Experimental results

composition, source, unit-cell volume
"K2CaC2O6 (R-3m, hexagonal axes, Z = 3, diffraction)", measured, "454.2 Å³, or 13.76 Å³ per atom"
"YbPd (Pm-3m, 2 atoms per cell, diffraction)", measured, "40.96 Å³, or 20.48 Å³ per atom"
"ThNi2 (AlB2 type, P6/mmm, Z = 1, X-ray diffraction)", measured, "51.75 Å³, or 17.25 Å³ per atom"
"BaHClO (Pnma, 16 atoms per cell, 295 K, X-ray diffraction)", measured, "299.6 Å³, or 18.73 Å³ per atom"
"Nb7P4 (C2/m, Z = 4, diffraction)", measured, "688.7 Å³, or 15.65 Å³ per atom"
"SmCo9Si2 (I41/amd, 48 atoms per cell, diffraction)", measured, "599.5 Å³, or 12.49 Å³ per atom"
"K3NaOs2O9 (P63/mmc, Z = 2, 293 K, diffraction)", measured, "446 Å³, or 14.87 Å³ per atom"
"HfC (Fm-3m, Z = 4, powder, X-ray diffraction)", measured, "99.9 Å³, or 12.49 Å³ per atom"
"In5Bi3 (tetragonal, I4/mcm, 32 atoms per cell)", measured, "925.6 Å³, or 28.93 Å³ per atom"
"CeFeSi (tetragonal, P4/nmm, Z = 2, X-ray diffraction)", measured, "111.4 Å³, or 18.57 Å³ per atom"
"BaZrO3 (cubic, Pm-3m, 5 atoms per cell)", measured, "73.61 Å³, or 14.72 Å³ per atom"
"C9H8Br2O3 (P21, Z = 2, 100 K, diffraction)", measured, "493 Å³, or 11.20 Å³ per atom"